{"compound": "Cu1 Sc1 Te2", "space_group": "#122", "method": "HSE", "calculated band gap [eV]": 1.84}
{"compound": "Al1 Ca1 Li2", "space_group": "#225", "method": "PBEsol with the coupling to phonons", "electronic heat capacity coefficient γel [mJ/(mol K²)]": 12.46}
{"compound": "Cr1 Li1 Mn2 O4", "space_group": "#74", "method": "r2SCAN+U", "net magnetization [μB/atom]": 0.38}
{"compound": "Al1 Ga1 N2", "space_group": "#123", "system": "-2.4% biaxial strain in the (001) plane", "method": "GGA-PBEsol", "isotropic aggregate VS [km s⁻¹]": 5.805, "Debye temperature from elastic wave velocities [K]": 930.6}
{"compound": "FeS", "space_group": "Imm2", "experiment": "FeS (NiAs type, P63/mmc): cohesive energy 4.14 eV per atom; FeS (troilite, P-62c): density 4.8 g/cm³", "method": "r2SCAN+rVV10", "crystal density [g/cm³]": 4.98, "cohesive energy of the solid [eV per atom]": 4.46, "DOS(EF) [per eV per atom]": 0.23}
{"compound": "cubic Mg₂Ge", "experiment": "shear modulus 46.9 GPa (single crystal, isotropic average of measured single-crystal elastic constants), C11 117.9 GPa (sound velocities), C12 23 GPa, C44 47 GPa (single crystal, 298 K, adiabatic)", "method": "PET-OMAD-S (machine-learned potential)", "G_VRH [GPa]": 35.30, "E_Hill [GPa]": 85.24, "second-order elastic constant C11 [GPa]": 95.54, "second-order elastic constant C12 [GPa]": 25.04, "second-order elastic constant C44 [GPa]": 35.33, "maximum phonon frequency at Γ (simulation cell) [cm-1]": 310.3}
{"compound": "B1 O3 Rh1", "space_group": "#167", "system": "temperature: 300", "method": "Boltzmann equation in PET-MAD, on a structure that the potential relaxed and DFT didn't", "average phonon thermal conductivity at 300 K from Boltzmann transport with an ML potential [W/(m·K)]": 52.23, "phonon thermal conductivity in the direction of highest conductivity at 300 K from Boltzmann transport calculations with an ML potential [W/(m·K)]": 54.62, "lowest directional lattice thermal conductivity at 300 K from the Boltzmann transport equation with a machine-learning interatomic potential [W/(m·K)]": 47.44, "κph anisotropy ratio (max/min, 300 K, MLFF + BTE)": 1.15, "mean phonon thermal conductivity κph at 300 K for isotopically pure material (Boltzmann transport, machine-learned force field) [W/(m·K)]": 52.43, "MLIP-predicted mean relative line width of the phonon modes at 300 K from the Peierls-Boltzmann equation [%]": 0.6}
{"compound": "Cu1 Ga1 Ti1", "space_group": "#194", "method": "r2SCAN+rVV10", "crystal density [g/cm³]": 7.07, "energy above the lowest-energy combination of other phases [meV per atom]": -23, "cohesive energy of the solid [eV per atom]": 4.42, "DOS(EF) [per eV per atom]": 0.61}
{"compound": "Pt8 Si1", "space_group": "#139", "method": "r²SCAN", "formation enthalpy [eV per atom]": -0.15}
{"compound": "Al2 La1 Rh3", "space_group": "#191", "method": "GGA-PBEsol", "crystal density [g/cm³]": 8.12, "DOS(EF) [per eV per atom]": 0.57}
{"compound": "Na5 O4 Y1", "space_group": "#71", "method": "r²SCAN", "crystal density [g/cm³]": 3.12, "energy above the lowest-energy combination of other phases [meV per atom]": 56, "cohesive energy of the solid [eV per atom]": 4.07}
{"compound": "Al1 N1", "system": "+2% biaxial strain in the (0001) plane, other dimensions held", "method": "r2SCAN+rVV10", "direction-averaged hole mass mh (harmonic mean) [m₀]": 0.659, "E_strain [meV per atom]": 13.51, "average in-plane stress (tensile positive) [GPa]": 10.18}